Computed values

Ba4SbI5 in C2/m by DFT (r2SCAN) → lattice constant a 21.86 Å, lattice constant b 5.102 Å, lattice constant c 9.781 Å, density 4.194 g/cm³, mean distance to the nearest neighbour 3.485 Å, β of the conventional cell 108.6 °
rhombohedral CdIn4P4S in R3m, substitutional Ge impurity at the In site (GeIn) (site 4 of 4), substituted fraction x = 1/16 by DFT (r2SCAN) → lattice constant a 4.171 Å, lattice constant c 50.96 Å, mean distance from the doped site to its 4 nearest neighbours 2.439 Å, change in volume per atom -0.499 %
hexagonal ScHfN2 in P6_3/mmc by DFT (r2SCAN) → lattice constant a 3.174 Å, lattice constant c 10.60 Å, density 9.027 g/cm³, mean distance to the nearest neighbour 2.242 Å
TiSi2-type titanium digermanide, [100] axis strained uniaxially by +3% by DFT (r2SCAN) → lattice constant a 5.196 Å, lattice constant b 8.618 Å, lattice constant c 8.672 Å, density 6.606 g/cm³, mean distance to the nearest neighbour 2.619 Å, shortest distance from Ge to its first shell of neighbours 2.619 Å; vs experimental value: TiGe2 (Fddd): a = 8.618, b = 5.037, c = 8.796 Å (powder XRD, on the paper's own axes); unstrained TiGe2 (TiSi2 type, Fddd): density 6.69 g/cm³ (X-ray)
tetragonal germania, substitutional Se impurity at the Ge site (SeGe), substituted fraction x = 1/16 by DFT (r2SCAN) → lattice constant a 4.430 Å, lattice constant c 2.890 Å, mean distance from the doped site to its 6 nearest neighbours 1.995 Å, change in volume per atom 1.619 %
monoclinic Sr2Zr3O8 in C2/m by DFT (r2SCAN) → lattice constant a 11.86 Å, lattice constant b 6.581 Å, lattice constant c 5.493 Å
3R-silver indium oxide by r2SCAN+rVV10 → lattice constant a 3.267 Å, lattice constant c 18.920 Å; vs experimental value: a = 3.277, c = 18.878 Å (diffraction)
tetragonal HfSnO4 in I-4m2 by DFT (r2SCAN) → lattice constant a 3.959 Å, lattice constant c 10.58 Å, density 7.230 g/cm³, mean distance to the nearest neighbour 2.048 Å, shortest distance from Hf to its first shell of neighbours 2.052 Å, longest distance from Hf to its first shell of neighbours 2.132 Å
rhombohedral nickel orthotellurate in R3 by rVV10 → lattice constant a 5.180 Å, lattice constant c 13.962 Å; vs experimental value: a = 5.109, c = 13.767 Å (292 K, diffraction)
monoclinic ZrSe2Br2 in C2/m by HSE06+D3 → lattice constant a 6.784 Å, lattice constant b 12.43 Å, lattice constant c 7.224 Å, density 4.781 g/cm³, mean distance to the nearest neighbour 2.553 Å, β of the conventional cell 111.2 °
trigonal BaTiP2S8 in P-3 by DFT (r2SCAN) → lattice constant a 5.966 Å, lattice constant c 8.643 Å, density 3.139 g/cm³, mean distance to the nearest neighbour 2.193 Å, shortest distance from Ba to its first shell of neighbours 3.458 Å, longest distance from Ba to its first shell of neighbours 3.488 Å
rhombohedral ordered MgSe0.25Te0.75 in R3m, ε_biax = -2.4% in the (0001) plane by DFT (r2SCAN) → lattice constant a 4.370 Å, lattice constant c 44.78 Å, density 3.760 g/cm³, mean distance to the nearest neighbour 2.687 Å, shortest distance from Te to its first shell of neighbours 2.743 Å, longest distance from Te to its first shell of neighbours 2.788 Å
CdHg2ZnS4 in I-42m, B substituting for Zn, 1 in 4 by DFT (r2SCAN) → lattice constant a 5.758 Å, lattice constant c 11.40 Å, mean distance from the doped site to its 4 nearest neighbours 1.972 Å, change in volume per atom -1.830 %
ScMn2Ga5 in I4/mmm, no spin by DFT (PBEsol) → lattice constant a 3.911 Å, lattice constant c 15.13 Å, density 7.226 g/cm³, mean distance to the nearest neighbour 2.548 Å
triclinic vanadium(V) oxide in P-1 by rVV10 → lattice constant a 4.282 Å, lattice constant b 6.622 Å, lattice constant c 6.723 Å
orthorhombic In6GaPAs6 in Imm2, substitutional Sn impurity at the In site (SnIn) (site 4 of 6), substituted fraction x = 1/12 by DFT (r2SCAN) → lattice constant a 4.263 Å, lattice constant b 4.268 Å, lattice constant c 42.41 Å, mean distance from the doped site to its 4 nearest neighbours 2.685 Å, change in volume per atom 1.195 %
Cs2K2OsO4 in C2/m by DFT (r2SCAN) → lattice constant a 9.343 Å, lattice constant b 6.444 Å, lattice constant c 6.757 Å
tetragonal Mg2AuInS4 in I-42m, ε_biax = +3% in the (001) plane by hybrid DFT (HSE06) → lattice constant a 5.940 Å, lattice constant c 10.72 Å, density 4.289 g/cm³, mean distance to the nearest neighbour 2.479 Å, shortest distance from In to its first shell of neighbours 2.476 Å, longest distance from In to its first shell of neighbours 2.476 Å
tetragonal pentaniobium trisilicide in I4/mcm by SCAN → lattice constant a 6.579 Å, lattice constant c 11.861 Å; vs experimental value: a = 6.583 Å (α, tetragonal)
cubic barium hexaboride in Pm-3m by rev-vdW-DF2 → lattice constant a 4.255 Å; vs experimental value: a = 4.271 Å (CaB6 type, 300 K, X-ray diffraction)
monoclinic TiVW4N6 in Pm by DFT (r2SCAN) → lattice constant a 5.686 Å, lattice constant b 2.803 Å, lattice constant c 7.514 Å
hexagonal CeNi2Al3 in P6/mmm by PBE+D3 → lattice constant a 5.223 Å, lattice constant c 4.002 Å; vs experimental value: a = 5.329, c = 4.052 Å (polycrystal, powder X-ray diffraction)
tetragonal Pt2Pd3 in I4/mmm by DFT (r2SCAN) → lattice constant a 2.769 Å, lattice constant c 19.60 Å, density 15.68 g/cm³, mean distance to the nearest neighbour 2.767 Å, shortest distance from Pd to its first shell of neighbours 2.765 Å, longest distance from Pd to its first shell of neighbours 2.773 Å
VInSbF6 in P3, +2% biaxial strain in the (0001) plane by r2SCAN+rVV10 → lattice constant a 5.959 Å, lattice constant c 4.683 Å, density 4.629 g/cm³, mean distance to the nearest neighbour 2.080 Å, shortest distance from V to its first shell of neighbours 2.034 Å, longest distance from V to its first shell of neighbours 2.175 Å